Simulation summary

formula; space group; system; functional; remark; result; measured
Li₅AlHF₇; P2₁3, No. 198; -; hybrid DFT (HSE06); -; calculated energy band gap 7.80 eV; -
K₃LiIrO₄ (potassium lithium iridium oxide); C2/c, No. 15; -; r²SCAN and HSE06; -; static dielectric constant 9.3; -
Xe; P6₃/mmc, No. 194; at 1.5 GPa; rVV10; -; atomic volume 46.8 Å³ per atom; -
Pt5InAl4; P4/mmm; -; hybrid DFT (HSE06); -; calculated energy band gap 0.00 eV; -
Sr₃WN₄ (strontium tungsten nitride); Pmn2₁, No. 31; electron carriers; r²SCAN with spin–orbit coupling; -; "Seebeck coefficient at 600 K and a carrier concentration of 1e+18 cm⁻³ -604 μV/K; Seebeck coefficient at 600 K and a carrier concentration of 1e+19 cm⁻³ -406 μV/K; Seebeck coefficient at 600 K and a carrier concentration of 1e+20 cm⁻³ -213 μV/K; Seebeck coefficient at 600 K and a carrier concentration of 1e+21 cm⁻³ -70 μV/K"; -
YRh4Ga6; P-6m2; -; DFT (r2SCAN); -; bulk resistivity times mean free path along the axis where the product is largest 29.6 ×10⁻¹⁶ Ω m²; -
Hf₃Ni₄Bi₂Sb₂ (hafnium nickel bismuth antimonide); I-42m, No. 121; at 600 K; DFT (r2SCAN); -; "lattice thermal conductivity κL of an individual 100 nm crystallite along the a axis 2.5 W/(m·K); κL along b in a single 100 nm grain 2.5 W/(m·K); phonon thermal conductivity in the c direction inside one 100 nm grain 2.3 W/(m·K)"; -
CaMgSe₂ (calcium magnesium selenide); R-3m, No. 166; -; the RPA on formation and cohesion (on r²SCAN's orbitals); -; "RPA formation energy -1.89 eV atom⁻¹; atomisation energy per atom within the random phase approximation (RPA) 3.80 eV atom⁻¹"; -
GdTlSe2; R-3m; -; DFT-PBEsol; -; maximum site-projected spin moment 6.932 μB; -
Pnma CoB(001) on R-3c Al2O3(01-12); -; -; r²SCAN+rVV10; this method failed a lab check: work of separation; interface separation energy 1.58 J m⁻²; -
HfV₂N₃ (hafnium vanadium nitride); Immm, No. 71; -; DFT (r2SCAN); -; "max. atomic moment 1.53 μB; magnetic polarization J 0.00 T; absolute spin polarisation at the Fermi level 0.00 %; energy by which FM order is favored over the best competing order -252 meV per magnetic atom"; -
C12H32Er2O22; P-1; -; r²SCAN+rVV10; -; "minimum hydrogen–oxygen bond distance d_min 0.97 Å; minimum hydrogen–carbon bond distance d_min 1.09 Å; minimum carbon–oxygen bond distance d_min 1.25 Å; minimum erbium–oxygen bond distance d_min 2.26 Å"; -
ZrNi₂Si₂ (zirconium nickel silicide); I4/mmm, No. 139; +1% biaxial strain in the (001) plane; DFT (r2SCAN); -; atomic volume 13.7 Å³ per atom; unstrained ZrNi2Si2 (I4/mmm): volume = 13.61 Å³/atom (diffraction)
CdMgSe (Cd content 6.25%)/InP interface, (110) orientation, at the in-plane lattice constant of InP; -; -; HSE06 with spin–orbit coupling; -; "VBM of Cd₀.₀₆₂₅Mg₀.₉₃₇₅Se relative to InP -1.27 eV; calculated band gap of Cd₀.₀₆₂₅Mg₀.₉₃₇₅Se 3.33 eV; calculated band gap of InP 1.38 eV"; -
TaNbB (tantalum niobium boride); Cmcm, No. 63; -; r²SCAN+rVV10; -; "D_calc 11.68 g/cc; E_compound − E_competing phases 46 meV per atom; cohesive energy Ec 7.71 eV atom⁻¹; DOS(EF) 0.55 per eV per atom"; -
CdIn₂Cl₄ (cadmium indium chloride); Pbam, No. 55; -; r²SCAN with spin–orbit coupling; -; bandgap (r2SCAN, SOC included) 1.83 eV; -
antifluorite Ir₂P(111) on tetragonal AgGaSe₂(110); -; -; r²SCAN+rVV10; -; "shortest interatomic distance across the interface 2.46 Å; interface dipole potential 0.06 eV"; -
UAu₂In intermetallic; Fm-3m, No. 225; (110) surface, UAu₂In-terminated, with UAu₂In beneath; DFT (r2SCAN); -; local magnetic moment of the topmost U atoms 2.67 μB; -
(ZnO)₀.₇₄(GeO₂)₀.₂₆ glass; -; -; r²SCAN+rVV10; a learned potential made the glass; "optical relative permittivity ε_opt 3.75; total static dielectric constant 11.5"; -
PtAg2Zn3; P4/mmm; -; PET-MAD-S 1.6 (machine-learned potential); -; formation energy per atom -0.25 eV atom⁻¹; -
BaCaAsF; P4/nmm; -; r²SCAN+rVV10; -; energy offset between the first and second valence bands 0.00 eV; -
Mg₂CrIr₅B₂ (magnesium chromium iridium boride); P4/mbm, No. 127; (110) surface, terminated by 2 Cr, with MgIr₂ beneath; DFT (r2SCAN); -; work function φ 4.01 eV; -
Au₃SF₂; Immm, No. 71; -; vdW-DF2; -; frequency of the lowest Γ-point optical mode (negative values denote imaginary frequencies) -87.10 cm^-1; -
Sc5S7; C2/m; (31-1) surface; DFT-PBEsol; -; specific surface energy 0.64 J m⁻²; -